Simulation summary

Ba12Sr3In (#123) by r²SCAN -> enthalpy of formation -0.06 eV/atom
YAu5 (#8) by r²SCAN -> enthalpy of formation -0.47 eV/atom
BaZnO2 (#152) by MACE-MPA-0 (machine-learned potential) -> enthalpy of formation -2.14 eV/atom
RbTiSn2Cl8 (#2) by r2SCAN+U+rVV10 -> enthalpy of formation -1.58 eV/atom
TeO2 (Pbca) by HSE06+D3 -> enthalpy of formation -0.92 eV/atom; vs experiment: formation enthalpy = -320.7 kJ/mol (powder, 298.15 K, acid-solution calorimetry in 5 N HCl)
Ba2H2O2BrCl (P3m1), 1 + 1 superlattice by PBEsol -> enthalpy of formation -2.15 eV/atom
Y3Co3Cu (#63) by r²SCAN -> enthalpy of formation -0.12 eV/atom
CrNbO4 (I-4m2) by r2SCAN+U -> enthalpy of formation -2.69 eV/atom
C14H10CdN6S2 (P-1) by r2SCAN+rVV10 -> enthalpy of formation 0.07 eV/atom
CaLa2Mg (#99) by r²SCAN -> enthalpy of formation -0.02 eV/atom
Na2TiNi2S4 (#12) by SevenNet-0 (machine-learned potential) -> enthalpy of formation -0.95 eV/atom
ZrNH (#216) by PBEsol -> enthalpy of formation -1.24 eV/atom